DFT results

Q: What does r²SCAN give for Y$_3$HfN$_4$ [Cmmm, orthorhombic]?
A: The ΔE$_f$ is -2.0 eV per atom.

Q: What does r2SCAN+U give for ordered In$_{0.5}$Ga$_{0.5}$VO$_3$ [P2/c, monoclinic]?
A: The ΔE$_f$ is -2.3 eV per atom.

Task: estimate the GGA-PBEsol result for monoclinic TiNbW2C3 [P2/m] (superlattice with 2/2 periodicity).
Answer: ΔE$_f$ -0.5 eV per atom

Task: estimate the r2SCAN+rVV10 result for ZnGe$_2$P$_2$ [I4$_1$/amd, tetragonal].
Answer: ΔE$_f$ -0.2 eV per atom

Q: What does r²SCAN give for Fe$_3$Al$_4$ [C2/m, monoclinic] (remark: doubtful: it includes the strain energy of another functional's geometry)?
A: The ΔE$_f$ is -0.3 eV per atom.

Q: What does r²SCAN give for MnNi$_5$ [Amm2, orthorhombic]?
A: The ΔE$_f$ is 0.0 eV per atom.

Task: estimate the SOGGA result for Sn$_3$SeTe$_2$ [C2/c, monoclinic].
Answer: ΔE$_f$ -0.3 eV per atom

Task: estimate the r2SCAN+D4 result for GaAl$_3$BAs$_5$ [R3m, rhombohedral].
Answer: ΔE$_f$ -0.3 eV per atom

Q: What does rev-vdW-DF2 give for In2Ta4MoSe10 [P-3m1]?
A: The ΔE$_f$ is -0.7 eV per atom.

Task: estimate the r²SCAN result for Fe$_2$IrCu [P4/mmm, tetragonal].
Answer: ΔE$_f$ 0.0 eV per atom

Q: What does SevenNet-0 (machine-learned potential) give for Cd$_2$Mg$_3$ZnTe$_6$ [P1, triclinic]?
A: The ΔE$_f$ is -0.7 eV per atom.

Task: estimate the HSE result for NaMgF$_3$ [Pnma, orthorhombic].
Answer: ΔE$_f$ -3.4 eV per atom
Experimentally, it has a formation enthalpy of -1702 kJ/mol (powder, 298 K, precipitation calorimetry).

Q: What does r²SCAN give for Nb8W2Mo [C2/m]?
A: The ΔE$_f$ is 0.0 eV per atom.

Q: What does r²SCAN give for RaSrSmCu$_3$O$_6$ [P4mm, tetragonal]?
A: The ΔE$_f$ is -2.1 eV per atom.

Task: estimate the r²SCAN result for Al$_5$Ta$_4$O$_9$ [P$\bar{3}$, trigonal] (no spin).
Answer: ΔE$_f$ -2.5 eV per atom

Task: estimate the PET-OMat-S (machine-learned potential) result for RbKCuAs [P2$_1$/m, monoclinic].
Answer: ΔE$_f$ -0.3 eV per atom

Q: What does r2SCAN+rVV10 give for SrPo2O2(BO3)2 [R-3m]?
A: The ΔE$_f$ is -2.0 eV per atom.

Task: estimate the r²SCAN result for Sc$_3$PuS$_4$ [R$\bar{3}$m, rhombohedral].
Answer: ΔE$_f$ -2.1 eV per atom

Task: estimate the PBEsol+D3(BJ) result for BaSiS$_3$ [C2/m, monoclinic] (remark: doubtful: it includes the strain energy of another functional's geometry).
Answer: ΔE$_f$ -1.5 eV per atom

Q: What does r²SCAN give for La$_4$NiRh$_3$ [Pmm2, orthorhombic]?
A: The ΔE$_f$ is -0.7 eV per atom.

Task: estimate the r²SCAN result for SrZnSn [P6$_3$/mmc, hexagonal].
Answer: ΔE$_f$ -0.6 eV per atom

Q: What does r2SCAN+rVV10 give for Nb$_2$SeS$_2$ [P2$_1$/m, monoclinic]?
A: The ΔE$_f$ is -1.2 eV per atom.

Task: estimate the MACE-MPA-0 (machine-learned potential) result for TaNb$_2$Cr$_2$Mo [Cmmm, orthorhombic].
Answer: ΔE$_f$ 0.1 eV per atom

Q: What does r²SCAN give for TiTaMo$_2$ [Pmmm, orthorhombic]?
A: The ΔE$_f$ is -0.1 eV per atom.

Task: estimate the r²SCAN result for La$_3$Ru$_7$ [P$\bar{6}$m2, hexagonal].
Answer: ΔE$_f$ -0.1 eV per atom

Task: estimate the r²SCAN result for Sr$_2$TaNiS$_5$ [P2$_1$, monoclinic].
Answer: ΔE$_f$ -1.5 eV per atom

Task: estimate the r²SCAN result for SrPd2Ge2 [P4/nmm].
Answer: ΔE$_f$ -0.7 eV per atom

Q: What does r²SCAN give for Co$_2$O$_3$ [Pbcn, orthorhombic]?
A: The ΔE$_f$ is -1.3 eV per atom.

Q: What does r²SCAN give for Ca$_2$AlGe$_3$ [Pnma, orthorhombic]?
A: The ΔE$_f$ is -0.6 eV per atom.

Task: estimate the r²SCAN result for Th3P4 [I-43d].
Answer: ΔE$_f$ -1.6 eV per atom
In the lab, it shows a formation enthalpy of -1140.2 kJ/mol (298 K).

Task: estimate the RPBE result for Hg3AsS4Br [P63mc] (remark: it relaxed far from the starting structure).
Answer: ΔE$_f$ -0.1 eV per atom

Q: What does MS2 give for BaZrV$_2$O$_8$ [P$\bar{3}$m1, trigonal] (remark: doubtful: it includes the strain energy of another functional's geometry)?
A: The ΔE$_f$ is -2.9 eV per atom.